Task: estimate the PBEsol result for wurtzite AlSb (P63mc) (+0.5% biaxial strain in the (11-20) plane) (remark: doubtful).
Answer: average ε∞ 11.76
Experiment gives unstrained AlSb (zincblende, F-43m) an electronic permittivity of 10.24 (from refractive index).

Q: What does r2SCAN give for α-TeO2 (#92)?
A: The volume is 15.1 Å^3/atom.
As measured, TeO2 (P41212) has a volume of 14.70 Å³/atom (diffraction).